Ga2PbBr6 (space group R3) by PET-OMat-S+D3(BJ) (machine-learned potential) → energy of formation -1.06 eV per atom
MgPtTe2 (space group Immm) by r²SCAN+rVV10 → energy of formation -0.60 eV per atom
Pb6CdSnS8 (space group P2/m) by DFT-PBEsol → energy of formation -0.53 eV per atom
CuN3 (space group I4_1/amd) by r²SCAN+rVV10 → energy of formation 0.56 eV per atom [expt.: formation enthalpy = 281 kJ/mol]
Ru3Rh2 (space group P21/m) by DFT-r2SCAN → energy of formation 0.05 eV per atom
WO(PO4) (space group C2/c) by r²SCAN+U → energy of formation -2.31 eV per atom
Co3C2 (space group P-3m1) by DFT-r2SCAN → energy of formation 0.11 eV per atom
RbBiSeS (space group R3m) by r²SCAN+rVV10 → energy of formation -0.90 eV per atom
GaSn2Bi (space group P4/mmm) by r²SCAN+rVV10 → energy of formation 0.21 eV per atom
Ba3NpPu2O9 (space group P-3m1) by r²SCAN+U → energy of formation -3.36 eV per atom
Y2MgPt4Ge3 (space group P-4m2) by DFT-r2SCAN → energy of formation -0.97 eV per atom
LaCu2InSn (space group P4/nmm) by DFT-r2SCAN → energy of formation -0.49 eV per atom
CaPo (space group P6_3/mmc) by DFT-HSE06 → energy of formation -1.46 eV per atom
HfCrMn (space group Imma) by DFT-r2SCAN → energy of formation -0.06 eV per atom
Mn2InTaO6 (space group R3) by DFT-PBEsol → energy of formation -1.93 eV per atom
Zr3Hg2CN (space group R3m) by DFT-r2SCAN → energy of formation -0.96 eV per atom
Ti2Ga2N (space group P-3m1) by DFT-r2SCAN → energy of formation -1.04 eV per atom
Na2Be2AsP (space group Imma) by AM05 (remark: doubtful: it includes the strain energy of another functional's geometry) → energy of formation -0.38 eV per atom
Mo4W3Al (space group Pmmm) by DFT-HSE06 → energy of formation 0.00 eV per atom
SrCu2SbF8 (space group P-1) by DFT-r2SCAN → energy of formation -2.49 eV per atom
Ni6SiGe (space group Fm-3m), 1 + 1 superlattice by SCAN+rVV10 (remark: doubtful: it includes the strain energy of another functional's geometry) → energy of formation -0.39 eV per atom
La2Pd3Ga4Ge (space group P-4m2) by DFT-r2SCAN → energy of formation -0.81 eV per atom
Cu2HgGe0.467Sn0.533S4 (space group I-42m), chemically disordered alloy by DFT-r2SCAN → energy of formation -0.38 eV per atom
C14H28Cu2O20 (space group P-1) by r²SCAN+rVV10 → energy of formation -0.80 eV per atom